r²SCAN predicts that PrBeAl2 [Cmcm, orthorhombic] has a density of 4.38 g/cm³ and a states at Fermi level of 0.557 per eV per atom.
r²SCAN predicts that CsHgPb [I-4, tetragonal] has a volume of 46.0 Å³ per atom.
r2SCAN+rVV10 gives LuNiAs [F-43m, cubic] a formation energy of -1.03 eV per atom.
PET-OMat-S+D3(BJ) (machine-learned potential) gives InP (+2% uniaxial strain along [111]) a volume of 25.8 Å³ per atom. Experiment gives unstrained InP (F-43m) a volume of 25.41 Å³/atom (diffraction).